First-principles data

Formula  Symmetry  System  Method  Remark  Result  measured
CeNiSi  I41md  -  r2SCAN  -  atomic volume 18.9 Å^3/atom  -
Cu<sub>4</sub>Mg<sub>2</sub>HfTiO<sub>8</sub>  C2  -  r2SCAN with independent particles and HSE06's gap, where absorption reaches 1 per μm  by direct transitions alone, 0.06 eV above the indirect gap  photon energy at which the absorption coefficient reaches 1 μm⁻¹ 3.05 eV  -
Mg<sub>2</sub>GeS<sub>4</sub>  I-42m  -  r2SCAN  -  elastic constant C<sub>11</sub> 55.3 GPa; elastic constant C<sub>12</sub> 23.7 GPa; elastic constant C<sub>13</sub> 32.2 GPa; elastic constant C<sub>33</sub> 40.8 GPa; elastic constant C<sub>44</sub> 24.1 GPa; elastic constant C<sub>66</sub> 16.6 GPa  -
ZrSi2-type titanium digermanide(001)  -  top layer a half layer of TiGe<sub>2</sub>, then TiGe<sub>2</sub>  r2SCAN  -  mean of the two principal surface stresses (tension positive) 2.4 N/m  -
orthorhombic zinc monoantimonide  -  p-type transport  HSE06 with spin–orbit coupling  -  maximum S²σ/τ at room temperature 4.3 ×10¹⁰ W/(m K² s); maximum S²σ/τ at 600 K 11 ×10¹⁰ W/(m K² s); maximum S²σ/τ at 900 K 20 ×10¹⁰ W/(m K² s)  -
stishovite (silicon dioxide)  P4<sub>2</sub>/mnm  -2% [100] uniaxial strain  PBEsol  -  atomic volume 7.8 Å^3/atom  unstrained SiO2 (P42/mnm): volume 7.75 Å³/atom (diffraction)
cubic ZnIn2S4  Fd-3m  S on In's site  r2SCAN with HSE06 band edges  -  charge-state transition level (+/0) referenced to the VBM 1.12 eV; charge-state transition level (+/0) under the CBM 1.24 eV; charge-state transition level (0/-) referenced to the VBM 1.79 eV; charge-state transition level (0/-) under the CBM 0.57 eV  -
Hf<sub>3</sub>O<sub>3</sub>N<sub>2</sub>  Cmcm  manganese-for-hafnium substitution (Mn<sub>Hf</sub>)  the study of a defect (r2SCAN, against HSE06's band edges)  -  defect formation energy E<sub>f</sub> (E<sub>F</sub> at midgap, most favorable chemical potentials) 2.04 eV  -